DFT results

intermetallic Mn2Pd3CuIn2 [R3m, rhombohedral] | PBEsol+DMFT at 600 K with a fixed double counting, paramagnetic | theoretical paramagnetic-phase band gap from dynamical mean-field theory: 0.0 eV | maximum DMFT instantaneous local moment √⟨m_z²⟩: 4.06 μ_B | largest dynamically screened local magnetic moment along a single axis in the paramagnetic phase (DMFT): 3.97 μ_B
strontium ruthenium oxide (Sr2Ru3O8) [C2/m, monoclinic], double counting: fixed, kelvin: 600 | r2SCAN+DMFT at 600 K with a fixed double counting, paramagnetic | theoretical paramagnetic-phase band gap from dynamical mean-field theory: 0.0 eV | largest dynamically screened local magnetic moment along a single axis in the paramagnetic phase (DMFT): 1.13 μ_B | maximum DMFT instantaneous local moment √⟨m_z²⟩: 1.78 μ_B
La11CoNiSb10Te [P1, triclinic], double counting: fixed, bands: r2scan, kelvin: 600 | r2SCAN+DMFT at 600 K with no U on the anions and a fixed double counting, paramagnetic | theoretical paramagnetic-phase band gap from dynamical mean-field theory: 0.0 eV | largest dynamically screened local magnetic moment along a single axis in the paramagnetic phase (DMFT): 1.19 μ_B | maximum DMFT instantaneous local moment √⟨m_z²⟩: 1.63 μ_B
intermetallic Ni3Pd5 [P4/mmm, tetragonal] | r2SCAN+DMFT at 600 K with a fixed double counting, paramagnetic | theoretical paramagnetic-phase band gap from dynamical mean-field theory: 0.0 eV | maximum DMFT instantaneous local moment √⟨m_z²⟩: 1.06 μ_B | largest dynamically screened local magnetic moment along a single axis in the paramagnetic phase (DMFT): 0.63 μ_B
BaYCu2O5 [P4/mmm], double counting: following, bands: r2scan, kelvin: 600 | r2SCAN+DMFT at 600 K, paramagnetic | theoretical paramagnetic-phase band gap from dynamical mean-field theory: 0.0 eV
intermetallic Ti6Fe7Zn5 [P-3m1, trigonal] | r2SCAN+DMFT at 600 K with a fixed double counting, paramagnetic | theoretical paramagnetic-phase band gap from dynamical mean-field theory: 0.0 eV | maximum DMFT instantaneous local moment √⟨m_z²⟩: 1.94 μ_B | largest dynamically screened local magnetic moment along a single axis in the paramagnetic phase (DMFT): 0.76 μ_B
TaFe2 [P63/mmc] | r2SCAN+DMFT at 600 K with a fixed double counting, paramagnetic | theoretical paramagnetic-phase band gap from dynamical mean-field theory: 0.0 eV | maximum DMFT instantaneous local moment √⟨m_z²⟩: 1.90 μ_B | long-lived local magnetic moment (DMFT): 0.55 μ_B; vs expt.: band gap 0 eV (metallic, no gap)
Lu4V4GeSi3 [Amm2], double counting: fixed, bands: pbesol, kelvin: 600 | PBEsol+DMFT at 600 K with a fixed double counting, paramagnetic | theoretical paramagnetic-phase band gap from dynamical mean-field theory: 0.0 eV | effective mass enhancement from dynamical mean-field theory: 1.16 | DMFT electronic specific heat coefficient per formula unit: 43.8 mJ/(mol K²) | largest dynamically screened local magnetic moment along a single axis in the paramagnetic phase (DMFT): 0.37 μ_B | maximum DMFT instantaneous local moment √⟨m_z²⟩: 1.93 μ_B
iron cobalt germanide (FeCo3Ge) [Cmcm, orthorhombic] | PBEsol+DMFT at 600 K with a fixed double counting, paramagnetic | theoretical paramagnetic-phase band gap from dynamical mean-field theory: 0.0 eV | maximum DMFT instantaneous local moment √⟨m_z²⟩: 2.73 μ_B | largest dynamically screened local magnetic moment along a single axis in the paramagnetic phase (DMFT): 2.51 μ_B
LiMn4N4 [I4/m], double counting: following, bands: r2scan, kelvin: 300 | r2SCAN+DMFT at 300 K, paramagnetic | theoretical paramagnetic-phase band gap from dynamical mean-field theory: 0.0 eV | largest dynamically screened local magnetic moment along a single axis in the paramagnetic phase (DMFT): 1.36 μ_B | maximum DMFT instantaneous local moment √⟨m_z²⟩: 2.54 μ_B
intermetallic FeRhGa2 [I4/mmm, tetragonal], double counting: fixed, bands: r2scan, kelvin: 600 | r2SCAN+DMFT at 600 K with a fixed double counting, paramagnetic | theoretical paramagnetic-phase band gap from dynamical mean-field theory: 0.0 eV | largest dynamically screened local magnetic moment along a single axis in the paramagnetic phase (DMFT): 1.33 μ_B
WFe14Al [P4/mmm] | PBEsol+DMFT at 600 K with a fixed double counting, paramagnetic | theoretical paramagnetic-phase band gap from dynamical mean-field theory: 0.0 eV | maximum DMFT instantaneous local moment √⟨m_z²⟩: 2.62 μ_B | largest dynamically screened local magnetic moment along a single axis in the paramagnetic phase (DMFT): 2.31 μ_B